DFT results

formula & symmetry & case & lab value & functional & remark & result \\
\hline
orthorhombic ScInTe3 & No. 36 & Co at the Sc position, in the growth that favours it most & - & r2SCAN+rVV10 with HSE06 band edges & - & formation energy with Fermi level at valence band top (charge 0) 1.15 eV; formation energy with Fermi level at valence band top (charge -1) 1.44 eV; formation energy with Fermi level at valence band top (charge -2) 2.49 eV \\
Pd2PtCu5 & I4/mmm & - & - & r²SCAN & - & plasma frequency 5.26 eV; rms Fermi velocity 6.43 ×10⁵ m/s; resistivity times mean free path 12.3 ×10⁻¹⁶ Ω m²; lowest plasma frequency 5.07 eV; highest plasma frequency 5.36 eV; resistivity times mean free path along best axis 11.7 ×10⁻¹⁶ Ω m² \\
Ge/HgZnS (Hg content 50%) heterojunction grown on Ge(110) & - & - & - & HSE06+SOC & this method failed a lab check: barrier for electrons & electron barrier from the first layer into the second -0.628 eV \\
cubic Sc2RhGa & No. 225 & - & - & r²SCAN & - & mean Bader basin volume (Sc) 11.0 Å³; mean Bader basin volume (Rh) 26.5 Å³; mean Bader basin volume (Ga) 22.3 Å³ \\
monoclinic LiSr3MoO6 & No. 15 & - & - & HSE06 & - & calculated band gap 1.37 eV \\
Ca4Au5In & P4/mmm & - & - & r²SCAN & - & states at the Fermi level 0.58 per eV per atom \\
orthorhombic Cu2O3 & No. 43 & O vacancy defect, site 16b at 0.02 0.33 0.12, in equilibrium with the phases into which the crystal would decompose & - & r2SCAN with HSE06 band edges & further charges may be stable & formation energy with Fermi level at valence band top (charge +2) -2.01 eV; formation energy with Fermi level at valence band top (charge +1) -0.84 eV; formation energy with Fermi level at valence band top (charge 0) 0.69 eV \\
SrMgIn & C2/m & - & - & r²SCAN & - & permittivity at 633 nm (ε1) -8.1; permittivity at 633 nm (ε2) 18 \\
monoclinic RbK3Pd2As2 & No. 6 & - & - & HSE06 & - & sizes of the largest moments within atomic spheres (As) 0.16 μB; sizes of the largest moments within atomic spheres (Pd) 0.15 μB \\
orthorhombic AgScZrSe4 & No. 74 & at 300 K & - & r2SCAN+rVV10 & - & cubic forces at classical thermal displacements percent of harmonic 22; four phonon percent of heat carrying phonons scattering 11; tunnelling percent of conductivity 12 \\
velikite (Cu2HgSnS4) & - & +1.5% biaxial strain in the (001) plane & - & r²SCAN & - & lowest optical phonon at the zone centre (negative if imaginary) 44.45 cm⁻¹ \\
tetragonal Mg2TeS & No. 122 & - & - & HSE06 & - & calculated least direct gap 3.40 eV; calculated band gap with spin-orbit coupling 3.27 eV; calculated least direct gap with spin-orbit coupling 3.27 eV \\
MgTa2O6 & Pbcn & at 600 K & - & r²SCAN & - & lattice thermal conductivity within one 100 nm grain (a) 2.2 W/(m K); lattice thermal conductivity within one 100 nm grain (b) 2.4 W/(m K); lattice thermal conductivity within one 100 nm grain (c) 3.7 W/(m K) \\
tetragonal BaSr2Hf3O9 & No. 123 & - & - & HSE06 & - & volume 14.2 Å³/atom \\
Nb4VW5 & P4/mmm & - & - & r²SCAN & - & states at the Fermi level 0.66 per eV per atom \\
tetragonal MgCd4Te5 & No. 119 & - & - & r2SCAN+rVV10 & - & shear modulus 13 GPa; Young's modulus 36 GPa \\
monoclinic Li(NH3)2Cl & No. 15 & - & - & r2SCAN+rVV10 shifted to the HSE06 gap & - & onset of direct absorption at 1 per μm 5.49 eV; calculated onset above band gap 0.16 eV; onset of direct absorption at 10 per μm 6.47 eV; direct absorption at 589 nm 0.00 per μm; efficiency of an ideal solar cell 0.5 μm thick by direct absorption 0.0 % \\
trigonal NaZr3Te6 & No. 162 & spin-orbit: if heavy & - & the Boltzmann equation for a metal (on r2SCAN's electron-phonon coupling, with PBEsol's spin-orbit correction) & - & phonon-limited resistivity at 300 K 90.69 μΩ cm; phonon-limited resistivity at 300 K along the best direction in r2SCAN, with any correction for spin-orbit coupling 62.58 μΩ cm; ratio of the highest to the lowest resistivity by direction in r2SCAN, with any correction for spin-orbit coupling 14.27; mean free path of electrons at 300 K in r2SCAN, with any correction for spin-orbit coupling 4.6 nm; Drude lifetime of the electrons at 300 K in r2SCAN, with any correction for spin-orbit coupling 9.4 fs; resistivity at 300 K of a square wire 8 nm wide in r2SCAN, with any correction for spin-orbit coupling 84.9 μΩ cm \\
Mn3TeO6 & R-3 & - & band gap 2.6 eV (powder, UV-vis diffuse reflectance) & HSE06 & - & calculated band gap 2.69 eV \\
hexagonal LiAl2(OH)6Cl & No. 193 & - & - & HSE06 & - & calculated band gap with spin-orbit coupling 6.67 eV \\
monoclinic YNbO4 & - & at 600 K & - & r²SCAN & - & cubic forces at classical thermal displacements percent of harmonic 20; four phonon percent of heat carrying phonons scattering 15; tunnelling percent of conductivity 25 \\
monoclinic KV2IO8 & No. 12 & - & - & r²SCAN & - & mean Bader charge (K) 0.91 e; mean Bader charge (V) 2.25 e; mean Bader charge (I) 2.82 e; mean Bader charge (O) -1.03 e \\
orthorhombic Ba2CuO3 & No. 71 & at 300 K & - & r²SCAN & - & median free path (heat carriers) 28 nm; median speed (heat carriers) 2.5 km/s; median lifetime (heat carriers) 10 ps \\
orthorhombic HfTaNbAl9 & No. 42 & - & - & r2SCAN+SOC & - & volume 16.1 Å³/atom \\
tetragonal MgMnSe2 & No. 115 & - & - & r²SCAN & - & density 3.84 g/cm³; energy above competing phases 7 meV/atom; cohesive energy 3.70 eV/atom \\
a-YO1.29N0.14 on a 1L WS2 substrate & - & - & - & r²SCAN & a learned potential made the glass; this method failed its lab check & insulator density 4.941 g/cm³; insulator's optical permittivity 4.064 \\
monoclinic Sr5Ge2N6 & No. 15 & - & - & r²SCAN & - & static dielectric constant 24.7 \\
tetragonal Ga5P3Sb2 & No. 119 & - & - & BEEF-vdW & - & volume 24.5 Å³/atom \\
triclinic La2Mo2O9 & No. 1 & - & - & r²SCAN & - & bulk over shear modulus 2.66; longitudinal sound speed 4.20 km/s; transverse sound speed 2.10 km/s; mean sound speed 2.36 km/s; Debye temperature 288 K; minimum lattice thermal conductivity 0.79 W/(m K) \\
Fm-3m Ag(100) on Fd-3m Ge(100) & - & - & - & r2SCAN+rVV10 & - & shortest distance across 2.66 Å; interface dipole -0.27 eV \\
defect chalcopyrite CdIn2Se4 & I-4 & (100) surface & - & r2SCAN+rVV10 & - & surface energy 0.61 J/m2 \\
Pr4N2Se3 & C2/c & - & - & r2SCAN shifted to the HSE06 gap & - & refractive index at 589 nm (at 42° from c) 2.78; refractive index at 589 nm (at 42° from a) 2.87; refractive index at 589 nm (along b) 2.88 \\